Computed values

With r2SCAN + spin-orbit coupling, we obtain for AgBO₄Zn₂ in I-42m, no. 121 (remark: The undoped crystal's own electrons and holes change the coefficient by 10 μV/K or more up to 10¹⁹ per cm³ at 900 K, and the second set's often at heavier doping and lower temperature too. Those values hang on the gap, and on giving electrons and holes the same relaxation time. r2SCAN usually makes a gap too narrow. HSE06 gives these bands a gap of 2.09 eV) a relaxation-time-normalized electrical conductivity of the undoped crystal parallel to the a axis at 600 K of 0.0014 ×10¹⁸ per Ω m s, a relaxation-time-normalized electrical conductivity of the undoped crystal parallel to the a axis at 900 K of 0.049 ×10¹⁸ per Ω m s, an intrinsic electrical conductivity in the c direction divided by the relaxation time at 600 K of 0.0011 ×10¹⁸ per Ω m s and an intrinsic electrical conductivity in the c direction divided by the relaxation time at 900 K of 0.039 ×10¹⁸ per Ω m s.

Calculations on GaIn₂Sc in P4/mmm, no. 123 with r2SCAN yield a real relative permittivity (n² − k²) at 633 nm of -18 and an imaginary dielectric function ε2(633 nm) of 32.

Calculations on NiRh₄Ru in Pmmm, no. 47 with r2SCAN + spin-orbit coupling yield an orbital magnetic moment of nickel with spins along the b axis of 0.060 μB and an orbital contribution to the Ni magnetic moment with spins oriented along the c axis of 0.054 μB.

With r2SCAN, we obtain for Ba₅O₆Sr in C2/m, no. 12 an elastic stiffness constant C46 of 3.5 GPa.

With HSE06, we obtain for the α-potassium bifluoride (112) surface (F termination above K₂H₂F₂, from the bulk band edges) a surface ionization potential (IP) of 9.12 eV.

Calculations on AgCa₄Pt in P4/mmm, no. 123 with r2SCAN yield a bare conduction-electron plasma energy Ep of 3.51 eV, a lowest principal unscreened plasma frequency of 3.46 eV, a ħω of the lowest plasmon of 3.22 eV, a transparency window width above the plasmon energy of 0.00 eV, a quasi-static Q_LSPR (−ε1/ε2) at 633 nm of 1.0 and a solar-weighted absorptance of an optically thick sample of 35 %.

With r2SCAN, we obtain for B₃BeLaRe in Cmmm, no. 65 a G of 151 GPa and an elastic modulus (E) of 353 GPa.

With r2SCAN, we obtain for CdNa₂O₄Zn₂ in C2/m, no. 12 a shortest Zn–O distance of 1.90 angstrom, a shortest Cd–O distance of 2.31 angstrom and a shortest Na–O distance of 2.36 angstrom.

Calculations on AlH₂₄Mg₇Mn₄ in P-42m, no. 111 with r2SCAN yield a ΔHf of -0.20 eV/atom.

With HSE06, we obtain for C3H10HgI3N in P21/c a calculated band gap of 3.12 eV.

With r2SCAN, we obtain for Y2Rh5AlB2 in P4/mbm an ωp of 3.02 eV, an RMS Fermi velocity of 4.30 ×10⁵ m/s, a figure of merit ρ0λ of 24.7 ×10⁻¹⁶ Ω m², a min. plasma freq. of 2.49 eV, a maximum plasma energy ħω_p of 3.87 eV and a ρλ along the most favorable axis of 14.8 ×10⁻¹⁶ Ω m².

With r2SCAN+rVV10, we obtain for K₂MgS₂ in Ibam, no. 72 a conduction-band density-of-states effective mass of 0.33 m₀, an effective density of states for electrons at T = 300 K of 4.8e+18 cm⁻³, an energy separation to the next conduction band of 1.44 eV, a valence-band hole effective mass of 2.4 m₀, a hole DOS mass mdh of 3.6 m₀ and a valence band effective density of states Nv at 300 K of 1.7e+20 cm⁻³.

Calculations on Pt7Cu on InP(110) with r2SCAN yield an energy per unit interface area of -0.31 J/m^2.

With r2SCAN+rVV10, we obtain for LaSF(001) on Ba₂ZnO₃(001) a W_sep of 0.88 J/m^2, a shortest film–substrate distance of 2.19 angstrom and an interface dipole potential step ΔV of 2.47 eV.

Calculations on LuScInF7 in Amm2 with PBEsol yield a wavenumber of the lowest-lying optical phonon at the Brillouin zone centre (negative if imaginary) of -50.75 cm-1, an average electronic part of the relative permittivity of 2.855 and a zero-frequency electronic refractive index (directional average) of 1.690.

Calculations on SrGeF₆ (strontium hexafluorogermanate) in R-3, no. 148 with r2SCAN yield a maximum polar-mode LO frequency ωLO of 669 cm-1.

With r2SCAN, we obtain for AgBiCr2O8 in I-4 an ab-plane hole mass of 5.2 m₀ and a c-axis hole effective mass of 26 m₀.

Calculations on O₅Sc₂Sr₂ in C2/m, no. 12 with HSE06 yield a ΔHf of -3.26 eV/atom.

Calculations on orthorhombic lead bromide with r2SCANh yield an average volume per atom of 31.5 Å3/atom. When PbBr2 (Pnma) is measured, the volume is 30.34 Å³/atom (diffraction).

Calculations on SbH3C2O4F6 in Cc with r2SCAN+rVV10 yield a hole effective mass at 4 degrees from the crystallographic c direction of 11 m₀, a hole effective mass at 4° from the normal to the bc plane of 25 m₀ and a b-axis hole mass mh,b of 38 m₀.

Calculations on the (001) surface of FeB in I41/amd (ending in Fe over B) with r2SCAN yield a local magnetic moment of the topmost Fe atoms of 1.79 μB.

Calculations on BaHf₄Se₈ in R-3m, no. 166 with r2SCAN+rVV10 yield a ΔHf of -1.65 eV/atom.

With HSE06, we obtain for Sb on Hf's site in amorphous HfAl2O5 (mean over sites) (remark: this method missed its lab check; a learned potential made the glass) a vertical level position in the gap measured from EV, charge change +1 to 0 of 4.98 eV, an Ec − E_vert(+1→0) of 0.75 eV, a vertical level position in the gap measured from EV, charge change 0 to +1 of 1.44 eV, an Ec − E_vert(0→+1) of 4.30 eV, a vertical level position in the gap measured from EV, charge change 0 to -1 of 4.11 eV and an Ec − E_vert(0→-1) of 1.62 eV.

Calculations on HfNb₃S₆Te₂ in P3m1, no. 156 with r2SCAN+D3(BJ) yield a ΔHf of -1.16 eV/atom.